Computed values

[r²SCAN+rVV10] K2Cr(BO3)2 (R-3m): volume = 11.3 A^3/atom
[DFT-LDA] tantalum titanium carbide TaTiC2 (P4/mmm, no. 123), periodic 1/1 multilayer: volume = 10.3 A^3/atom
[GGA-PBEsol] Ta2Mo2CN (I-4m2, no. 119): volume = 12.6 A^3/atom
[r2SCAN meta-GGA] hafnium vanadium germanide HfVGe2 (P4/mmm, no. 123) (remark: not the ground state; doubtful): volume = 18.4 A^3/atom
[r2SCAN meta-GGA] rubidium hafnium fluoride Rb2HfF6 (Fm-3m, no. 225): volume = 18.9 A^3/atom [experimental value: Rb2HfF6 (P-3m1): volume = 17.43 Å³/atom (diffraction)]
[AM05] YGa2 (P6/mmm): volume = 20.2 A^3/atom [experimental value: volume = 21.10 Å³/atom (diffraction)]
[r2SCAN meta-GGA] ordered BeCdSe0.5Te1.5 (C2, no. 5): volume = 26.6 A^3/atom
[r²SCAN+rVV10] Cs2GeO3 (C2/m, no. 12): volume = 21.6 A^3/atom [experimental value: Cs2GeO3 (P21/c): volume = 22.51 Å³/atom (diffraction)]
[TPSS] KYO2 (R-3m): volume = 16.3 A^3/atom
[DFT-LDA] cubic BaF2 (Fm-3m, no. 225), +3% [110] uniaxial strain: volume = 18.6 A^3/atom [experimental value: unstrained BaF2 (Fm-3m): volume = 19.86 Å³/atom (diffraction)]
[r²SCAN+rVV10] BiAlBr6 (P-1): volume = 32.5 A^3/atom [experimental value: volume = 33.22 Å³/atom (diffraction)]
[r2SCAN meta-GGA] CaRu2Si2 (I4/mmm): volume = 16.9 A^3/atom
[r²SCAN+D4] Al2PSb (P3m1): volume = 24.5 A^3/atom
[GFN1-xTB (tight binding)] gallium aluminum arsenide GaAl2As3 (I-4m2, no. 119): volume = 22.4 A^3/atom
[r2SCAN meta-GGA] lanthanum beryllium oxide La2BeO4 (P21/c, no. 14): volume = 12.8 A^3/atom
[r2SCAN meta-GGA] NaSiH3 (R3m): volume = 14.5 A^3/atom
[r2SCAN meta-GGA] Sn2SiS4 (Fd-3m): volume = 23.7 A^3/atom
[r2SCAN meta-GGA] SrPd2Cd2 (I4/mmm): volume = 23.5 A^3/atom
[GGA-PBE] yttrium magnesium germanide Y2MgGe2 (P4/mbm, no. 127): volume = 22.6 A^3/atom
[GGA-PBEsol] SbSe2 (P-3m1): volume = 25.0 A^3/atom
[GGA-PBEsol] LiTcO4 (Fd-3m): volume = 13.4 A^3/atom
[r2SCAN meta-GGA] TaRu2Al intermetallic (P4/mmm, no. 123): volume = 14.5 A^3/atom
[r2SCAN meta-GGA] NbRhSb (F-43m): volume = 19.8 A^3/atom
[r²SCAN+rVV10] Ra2BaPtPo2 (P-3m1, no. 164): volume = 42.7 A^3/atom
[revPBE] gamma TiAl, -1.5% (001) biaxial strain: volume = 16.3 A^3/atom
[GGA-PBEsol] K2Pt (Fm-3m): volume = 34.6 A^3/atom
[r²SCAN+rVV10] ThOTe (P4/nmm, no. 129), spin-restricted: volume = 21.7 A^3/atom [experimental value: ThOTe (P4/nmm): volume = 21.47 Å³/atom (diffraction)]
[r2SCAN meta-GGA] Ac3MgAlS7 (P63): volume = 24.9 A^3/atom
[PET-MAD-S 1.6 (machine-learned potential)] AlBPSb (P3m1): volume = 19.5 A^3/atom
[GGA-PBEsol] titanium tungsten nitride TiWN (P3m1, no. 156): volume = 11.9 A^3/atom
[r2SCAN meta-GGA] magnesium hydride MgH2 (I41/amd, no. 141): volume = 11.2 A^3/atom [experimental value: MgH2 (P42/mnm): volume = 10.27 Å³/atom (diffraction)]
[GGA-PBE] Zr2MnCo4Sn intermetallic (I41/amd, no. 141): volume = 14.8 A^3/atom